DFT results

| compound | symmetry | case | experimental value | functional | remark | result |
|---|---|---|---|---|---|---|
| orthorhombic Ir2Ga2B | Immm | (100) surface | - | RPBE | - | E_ads(H) from RPBE -0.23 eV; E_ads(S) from RPBE -1.00 eV; DFT-RPBE ΔΔE_ads(H − S) 0.77 eV |
| rhombohedral cadmium dichloride | R-3m | freestanding sheet, number of layers: 4 | - | PET-OMat-S+D3(BJ) (machine-learned potential) | - | cleavage energy Ecl 0.20 J m-2 |
| cubic BaCd | Pm-3m | - | - | DFT (LDA) | - | density of states within about 0.2 eV of the Fermi energy 0.698 states/eV per atom; mean carrier speed at the Fermi energy 6.575 10⁵ m/s |
| wurtzite zinc(II) sulfide | P63mc | P = 2.5 GPa | ZnS (wurtzite 2H, P63mc) at ambient pressure: density 4.09 g/cm³ (X-ray density); ZnS (wurtzite, P63mc) at ambient pressure: a = 3.81, c = 6.26 Å | DFT-PBEsol | - | lattice parameter a 3.745 Å; c 6.154 Å; D_calc 4.330 g cm⁻³; average nearest-neighbor distance ⟨dNN⟩ 2.297 Å; minimum first-shell distance around Zn 2.297 Å; maximum first-shell Zn–neighbour separation r_max 2.300 Å |
| monoclinic CdMnWI7 | C2/m | - | - | r²SCAN+U+rVV10 | - | D_calc 5.62 g cm⁻³; decomposition energy (negative if stable) 49 meV atom⁻¹ |
| monoclinic IrTeSe | Cm | - | - | DFT (LDA) | doubtful: it includes the strain energy of another functional's geometry | formation energy per atom -0.26 eV atom⁻¹ |
| LuAsOI | P-3m1 | - | - | DFT-HSE06 | - | theoretical energy gap 1.44 eV |
| monoclinic CsCuH2 | C2/c | - | - | DFT-r2SCAN | - | V/N 19.5 Å³ per atom |
| tetragonal SrZnSbF | P4/nmm | - | - | DFT (LDA) | - | formation energy per atom -1.88 eV atom⁻¹ |
| tetragonal Zr2Ni2InSb | I-42d | - | - | DFT-PBE | - | D_calc 7.67 g cm⁻³; E_coh 5.12 eV atom⁻¹ |
| orthorhombic Cs2SiP2 | Ibam | - | - | GW (G₀W₀@r²SCAN) | - | theoretical energy gap 2.56 eV |
| YCo5 | P6/mmm | - | volume 14.06 Å³/atom (diffraction) | DFT-r2SCAN | - | V/N 13.8 Å³ per atom |